[DFT-r2SCAN] Ru (Fm3̄m): energy above the convex hull = 124 meV atom⁻¹, energy of cohesion = 6.17 eV/atom, electronic density of states at the Fermi level N(EF) = 1.05 per eV per atom, bare electronic specific heat coefficient γ = 2.48 mJ/(mol K²), mass per unit volume = 12.38 g/cm^3 [lab value: Ru (P63/mmc): cohesive energy 642.7 kJ/mol, or 6.661 eV per atom (enthalpy of atomisation at 298 K), Sommerfeld coefficient 3 mJ/(mol K²), density 12.45 g/cm³ (wrought metal)]
[DFT-r2SCAN] Zr3TaC4 (Pm-3m): energy above the convex hull = 26 meV atom⁻¹, energy of cohesion = 7.87 eV/atom, electronic density of states at the Fermi level N(EF) = 0.20 per eV per atom, bare electronic specific heat coefficient γ = 3.76 mJ/(mol K²), mass per unit volume = 8.35 g/cm^3, formation energy with SOC = -0.932 eV/atom
[DFT-r2SCAN] CrTiP (P6̄2m): Cv (T = 50 K) = 4.8 J/(mol K), Cv (T = 100 K) = 24.6 J/(mol K), Cv (T = 200 K) = 52.5 J/(mol K), Cv (T = 298 K) = 63.3 J/(mol K), Cv (T = 600 K) = 71.7 J/(mol K), Cv (T = 1000 K) = 73.8 J/(mol K)
[PBEsol+DMFT] MoLiPO (Pmma): Sommerfeld parameter γ = 12.132 mJ/(mol K²)
[DFT-r2SCAN] SnPdNb₂ (P4/mmm): energy above the convex hull = 42 meV atom⁻¹, energy of cohesion = 5.35 eV/atom, electronic density of states at the Fermi level N(EF) = 0.84 per eV per atom, bare electronic specific heat coefficient γ = 7.92 mJ/(mol K²), mass per unit volume = 9.64 g/cm^3, formation energy with SOC = -0.288 eV/atom
[r²SCAN+U] Ni₅O₈ (C2/m): S_vib(50 K) = 5 J/(mol K), S_vib(100 K) = 30 J/(mol K), S_vib(200 K) = 104 J/(mol K), S_vib(298 K) = 182 J/(mol K), S_vib(600 K) = 367 J/(mol K), S_vib(1000 K) = 521 J/(mol K)
[DFT-r2SCAN] GaInBa₆ (I4/mmm): energy above the convex hull = 38 meV atom⁻¹, energy of cohesion = 2.45 eV/atom, electronic density of states at the Fermi level N(EF) = 0.50 per eV per atom, bare electronic specific heat coefficient γ = 9.52 mJ/(mol K²), mass per unit volume = 4.06 g/cm^3
[PBEsol+DMFT] NiCoHf₂ (P2₁/m): Sommerfeld parameter γ = 7.508 mJ/(mol K²)
[PBEsol+DMFT] W₂VN₃ (P6̄2c): Sommerfeld parameter γ = 8.814 mJ/(mol K²)
[DFT-r2SCAN] Co₅MnTi₆ (Immm): energy above the convex hull = 1 meV atom⁻¹, energy of cohesion = 4.95 eV/atom, electronic density of states at the Fermi level N(EF) = 0.55 per eV per atom, bare electronic specific heat coefficient γ = 15.7 mJ/(mol K²), mass per unit volume = 6.66 g/cm^3
[r²SCAN+rVV10] amorphous Nb62Ti20W11Si7 oxide (remark: a learned potential made the glass; the cells have voids): vibrational entropy at 300 K = 2.30 k_B per atom, vibrational zero-point energy = 74.8 meV atom⁻¹
[DFT-r2SCAN] Zn₂Cu₂LaCa₂Si₄ (Immm): energy above the convex hull = 57 meV atom⁻¹, energy of cohesion = 3.92 eV/atom, electronic density of states at the Fermi level N(EF) = 0.31 per eV per atom, bare electronic specific heat coefficient γ = 8.0 mJ/(mol K²), mass per unit volume = 4.61 g/cm^3
[DFT-r2SCAN] IrYCa (C2/m): energy above the convex hull = 62 meV atom⁻¹, energy of cohesion = 5.00 eV/atom, electronic density of states at the Fermi level N(EF) = 0.61 per eV per atom, bare electronic specific heat coefficient γ = 4.35 mJ/(mol K²), mass per unit volume = 6.68 g/cm^3, formation energy with SOC = -0.532 eV/atom
[DFT-PBEsol] LuSi₂NbO₈ (I4̄m2): minimum optical phonon frequency ω_min at the Γ point (imaginary modes negative) = 117.0 cm^-1, ⟨ε∞⟩ = 4.543, direction-averaged CLTE at 300 K = 2.850 ppm/K, Grüneisen parameter at 300 K = 0.698, heat capacity Cp at 300 K = 203.5 J/(mol K), S(298.15 K) = 181.9 J/(mol K)
[DFT-r2SCAN] HfTi2AlN (P4/mmm): energy above the convex hull = 77 meV atom⁻¹, energy of cohesion = 5.82 eV/atom, electronic density of states at the Fermi level N(EF) = 0.53 per eV per atom, bare electronic specific heat coefficient γ = 6.30 mJ/(mol K²), mass per unit volume = 7.01 g/cm^3, formation energy with SOC = -0.998 eV/atom
[DFT-r2SCAN] AgGa(SeO4)2 (C2/m): Cv (T = 50 K) = 52 J/(mol K), Cv (T = 100 K) = 109 J/(mol K), Cv (T = 200 K) = 181 J/(mol K), Cv (T = 298 K) = 221 J/(mol K), Cv (T = 600 K) = 271 J/(mol K), Cv (T = 1000 K) = 288 J/(mol K)
[r²SCAN, harmonic] MgGeP2 (I-42d): upper bound over lower bound of the lowest forbidden phonon frequency range (DFT-r2SCAN, 1 if there is none) = 1, zero-point energy (r2SCAN) = 47.2 meV atom⁻¹, DFT (r2SCAN) vibrational entropy at T = 298 K = 100.4 J/(mol K)
[DFT-r2SCAN] Rh₃Ni₃Ti₂ (Pmmm): energy above the convex hull = 5 meV atom⁻¹, energy of cohesion = 5.54 eV/atom, electronic density of states at the Fermi level N(EF) = 0.46 per eV per atom, bare electronic specific heat coefficient γ = 8.72 mJ/(mol K²), mass per unit volume = 9.41 g/cm^3
[DFT-r2SCAN] protoenstatite (MgSiO₃): S_vib(50 K) = 2.0 J/(mol K), S_vib(100 K) = 11.5 J/(mol K), S_vib(200 K) = 40.0 J/(mol K), S_vib(298 K) = 68.0 J/(mol K), S_vib(600 K) = 135.0 J/(mol K), S_vib(1000 K) = 193.0 J/(mol K) [lab value: MgSiO3 (phase not stated): standard entropy 16.2 cal/(mol K) (298 K)]
[DFT-r2SCAN] Pt₇VGe₂ (I4/mmm): energy above the convex hull = 21 meV atom⁻¹, energy of cohesion = 5.69 eV/atom, electronic density of states at the Fermi level N(EF) = 0.50 per eV per atom, bare electronic specific heat coefficient γ = 11.7 mJ/(mol K²), mass per unit volume = 16.3 g/cm^3, formation energy with SOC = -0.437 eV/atom
[DFT-r2SCAN] Sr3SeO6 (P21/c): Cv (T = 50 K) = 42 J/(mol K), Cv (T = 100 K) = 95 J/(mol K), Cv (T = 200 K) = 161 J/(mol K), Cv (T = 298 K) = 197 J/(mol K), Cv (T = 600 K) = 233 J/(mol K), Cv (T = 1000 K) = 243 J/(mol K)
[PBEsol+DMFT at 600 K] Cu6CdO8 (Fm-3m), double counting: following, bands: pbesol, kelvin: 600: share of the density of states projected onto magnetic ions at the poorer gap edge in dynamical mean-field theory (0 if there is no gap or a wide band sets it) = 0.00 %, electronic heat capacity coefficient by DMFT = 42.8 mJ/(mol K²)
[r²SCAN, quasi-harmonic to first order, at constant pressure, with the electrons' part, if any] ZnB₂O₄ (I4̄): r2SCAN-calculated heat capacity Cp at 300 K = 95.2 J/(mol K)
[DFT-r2SCAN] SrNi4In2 (I4/mcm): energy above the convex hull = 80 meV atom⁻¹, energy of cohesion = 3.79 eV/atom, electronic density of states at the Fermi level N(EF) = 0.60 per eV per atom, bare electronic specific heat coefficient γ = 9.94 mJ/(mol K²), mass per unit volume = 7.47 g/cm^3
[PBEsol+DMFT] Co₂NiTi (P4/mmm), P = 2.5 GPa: Sommerfeld parameter γ = 18.468 mJ/(mol K²)
[DFT-r2SCAN] ZnCu₂Ni (I4̄m2): energy above the convex hull = 27 meV atom⁻¹, energy of cohesion = 3.58 eV/atom, electronic density of states at the Fermi level N(EF) = 0.30 per eV per atom, bare electronic specific heat coefficient γ = 2.88 mJ/(mol K²), mass per unit volume = 9.05 g/cm^3
[DFT-r2SCAN] Sn₂Li₇ (Cmmm): energy above the convex hull = 3 meV atom⁻¹, energy of cohesion = 2.36 eV/atom, electronic density of states at the Fermi level N(EF) = 0.14 per eV per atom, bare electronic specific heat coefficient γ = 2.97 mJ/(mol K²), mass per unit volume = 2.98 g/cm^3, formation energy with SOC = -0.411 eV/atom [lab value: density 2.99 g/cm³ (Ge2Li7 type), formation enthalpy -360.9 kJ/mol (powder, calorimetry)]
[r²SCAN+rVV10] glassy Sn₁₀Ge₅₀Te₂₃S₁₇ (at.%) (remark: a learned potential made the glass): vibrational entropy at 300 K = 4.83 k_B per atom, vibrational zero-point energy = 26.6 meV atom⁻¹
[DFT-r2SCAN] PtPb₂SrO₆ (P2₁/c): energy above the convex hull = 72 meV atom⁻¹, energy of cohesion = 4.38 eV/atom, electronic density of states at the Fermi level N(EF) = 0.20 per eV per atom, bare electronic specific heat coefficient γ = 4.8 mJ/(mol K²), mass per unit volume = 9.05 g/cm^3, formation energy with SOC = -1.327 eV/atom
[DFT-r2SCAN] BiIn₃Hf₁₂ (P4/mmm): energy above the convex hull = 30 meV atom⁻¹, energy of cohesion = 5.51 eV/atom, electronic density of states at the Fermi level N(EF) = 0.62 per eV per atom, bare electronic specific heat coefficient γ = 23.5 mJ/(mol K²), mass per unit volume = 12.88 g/cm^3, formation energy with SOC = -0.140 eV/atom
[r²SCAN+rVV10] C₄H₆CuO₆ (P2₁/c): S_vib(50 K) = 19 J/(mol K), S_vib(100 K) = 61 J/(mol K), S_vib(200 K) = 138 J/(mol K), S_vib(298 K) = 202 J/(mol K), S_vib(600 K) = 364 J/(mol K), S_vib(1000 K) = 524 J/(mol K)
[DFT-r2SCAN] LaYO₄ (Cm): Cv (T = 50 K) = 17.4 J/(mol K), Cv (T = 100 K) = 53.4 J/(mol K), Cv (T = 200 K) = 100.8 J/(mol K), Cv (T = 298 K) = 121.8 J/(mol K), Cv (T = 600 K) = 141.0 J/(mol K), Cv (T = 1000 K) = 146.4 J/(mol K)